Q: What does DFT (PBE) give for Ga<sub>2</sub>Sc in Imma, no. 74?
A: The B<sub>0</sub> is 80 GPa.

Task: estimate the a switching path (energies and Berry phases in r²SCAN+U) result for Li3FeF6 in R3.
Answer: intrinsic coercive electric field E<sub>c</sub> 44.1 MV/cm

Task: estimate the WC result for CaMg2As2 in P-3m1 (on the lattice of CaMg2Sb2).
Answer: computed VBM–CBM gap 0.7 eV

Q: What does DFT (r2SCAN) give for InNa<sub>5</sub>O<sub>4</sub> in P-42m, no. 111?
A: The magnetic moment per atom is 0.0 μB per atom.

Q: What does DFT (r2SCAN) give for InIr<sub>2</sub>Th in P6<sub>3</sub>/mmc, no. 194?
A: The D<sub>calc</sub> is 14.72 g/cm³, the energy relative to competing phases is 70 meV atom⁻¹, the E<sub>coh</sub> is 6.30 eV per atom and the density of states at the Fermi level is 0.50 per eV per atom.

Task: estimate the the Bethe-Salpeter equation (on r²SCAN's bands) result for CsRuBr₃ in P6₃/mmc.
Answer: BSE binding energy of the lowest singlet exciton 1.319 eV and ΔE<sub>ST</sub> 411.2 meV

Task: estimate the HSE06+D3 result for InSbS<sub>3</sub> in Pnma, no. 62.
Answer: E<sub>f</sub> -0.5 eV per atom

Task: estimate the PBE+D3 result for GeC in R-3m, no. 166 (uniaxial strain ∥ [0001]: +2.4%).
Answer: average electron effective mass 0.29 m₀

Task: estimate the DFT (PBE) result for KLiPt3Ga4 in P4/mmm.
Answer: D<sub>calc</sub> 9.20 g/cm³, E<sub>coh</sub> 3.82 eV per atom and density of states at the Fermi level 0.37 per eV per atom

Task: estimate the an optimally tuned hybrid (PBE-based, with a spin-orbit correction) result for MoNaO<sub>3</sub>F in P2<sub>1</sub>/m, no. 11.
Answer: computed energy difference ΔE<sub>g</sub> between the smallest direct and fundamental band gaps using the optimally tuned (OT) hybrid 0.05 eV

Task: estimate the DFT (r2SCAN) result for InCa<sub>2</sub>S<sub>2</sub>Br<sub>3</sub> in C2/m, no. 12.
Answer: D<sub>calc</sub> 3.32 g/cm³, energy relative to competing phases 40 meV atom⁻¹ and E<sub>coh</sub> 3.87 eV per atom

Task: estimate the r²SCAN+U result for Fe<sub>4</sub>PbO<sub>2</sub>F<sub>10</sub> in Amm2, no. 38.
Answer: atomic volume 14 Å3/atom

Q: What does DFT (r2SCAN) give for Ba$_{3}$ThSe$_{7}$ in No. 44?
A: The E<sub>f</sub> is -1.9 eV per atom.

Task: estimate the hybrid DFT (HSE06) result for Rb2TaNbO6 in R3m.
Answer: computed smallest direct band-gap energy E<sub>g</sub>,dir 3.91 eV

Task: estimate the r²SCAN+rVV10 result for BiPdSr in Pnma, no. 62.
Answer: atomic volume 26 Å3/atom

Task: estimate the r²SCAN result for SnS, doped with 10^18.21 cm⁻³ Tl, grown at 550 °C with anion share 1 (remark: in holes, at the solubility limit).
Answer: base-10 logarithm of the doping limit per cm³ 20.45

Q: What does DFT (r2SCAN) give for CaAgF4 in I4/mcm?
A: The E<sub>f</sub> is -2.8 eV per atom.

Q: What does DFT (r2SCAN) give for a sheet of CoCl2 (+2.4% biaxial strain in its plane)?
A: The EA is 5.4 eV.

Q: What does DFT (PBEsol) give for GaCoHf in P-62m, no. 189 ((10-10) in-plane biaxial strain of -3%)?
A: The atomic volume is 14 Å3/atom.

Q: What does DFT (PBEsol) give for TaSn<sub>3</sub>S<sub>8</sub> in P-3m1, no. 164 (wavelength: 633, thickness: 200)?
A: The plasma energy (minimum over polarisation directions) is 0.41 eV, the principal plasma energy ratio ħω_p,mid/ħω_p,max is 1, the transparency bandwidth above the lowest plasmon energy is 0.00 eV, the R at 633 nm is 35 %, the plasmonic quality factor −ε<sub>1</sub>/ε<sub>2</sub> at 633 nm is 0.00 and the L* value is 64.

Q: What does DFT (r2SCAN) give for TiRbO<sub>2</sub> in I-42d, no. 122?
A: The magnetic moment per atom is 0.2 μB per atom.

Q: What does r²SCAN+rVV10 give for NdYSbTe3 in Pmm2 (wavelength: 633, thickness: 10)?
A: The plasma energy (minimum over polarisation directions) is 0.55 eV, the principal plasma energy ratio ħω_p,mid/ħω_p,max is 0.98, the R at 633 nm is 29 %, the plasmonic quality factor −ε<sub>1</sub>/ε<sub>2</sub> at 633 nm is 0.00, the L* value is 62 and the colour coordinate a* is 1.

Task: estimate the DFT (r2SCAN) result for Ca6NiHg3 in Immm.
Answer: D<sub>calc</sub> 5.20 g/cm³, energy relative to competing phases 52 meV atom⁻¹, E<sub>coh</sub> 2.22 eV per atom and density of states at the Fermi level 0.70 per eV per atom

Q: What does SevenNet-0 (machine-learned potential) give for Sn<sub>2</sub>Cu<sub>3</sub>Ag<sub>3</sub> in Pm, no. 6 (+4.5% shear deformation between [010] and [100])?
A: The strain energy per atom is 1.563 meV atom⁻¹ and the σ<sub>shear</sub> is 0.662 GPa.

Task: estimate the hybrid DFT (HSE06) result for Lu<sub>2</sub>SrS<sub>4</sub> in Pnma, no. 62.
Answer: computed smallest direct band-gap energy E<sub>g</sub>,dir 2.71 eV

Q: What does DFT (r2SCAN) give for Zn<sub>5</sub>Ni<sub>3</sub> in Cmmm, no. 65?
A: The E<sub>f</sub> is -0.2 eV per atom.

Task: estimate the DFT (r2SCAN) result for GaCsO<sub>2</sub> in Imma, no. 74.
Answer: D<sub>calc</sub> 4.62 g/cm³ and E<sub>coh</sub> 4.27 eV per atom

Task: estimate the revPBE+D3(BJ) result for Ga<sub>2</sub>In<sub>2</sub>SSe<sub>3</sub> in R3m, no. 160 ((0001) in-plane biaxial strain of -1.6%).
Answer: computed VBM–CBM gap 0.8 eV

Q: What does DFT (PBE) give for Fe<sub>9</sub>Mn<sub>3</sub>B<sub>2</sub>P<sub>4</sub> in P-62m, no. 189?
A: The D<sub>calc</sub> is 6.99 g/cm³, the energy relative to competing phases is 89 meV atom⁻¹, the E<sub>coh</sub> is 4.95 eV per atom and the density of states at the Fermi level is 0.58 per eV per atom.

Q: What does AM05 give for Zn2SeTe in P-4m2 (at 2 GPa)?
A: The computed VBM–CBM gap is 1.1 eV.
As measured, ZnSe0.5Te0.5 (alloy, F-43m) at ambient pressure has a band gap of 2.12 eV.

Q: What does hybrid DFT (HSE06) give for Ba$_{2}$ThGeO$_{6}$ in No. 225?
A: The computed VBM–CBM gap is 6.0 eV.

Task: estimate the DFT (r2SCAN) result for Pt (at a pressure of 10 GPa).
Answer: atomic volume 15 Å3/atom
In experiments on Pt (Fm-3m) at ambient pressure, the volume is 15.08 Å³/atom (diffraction).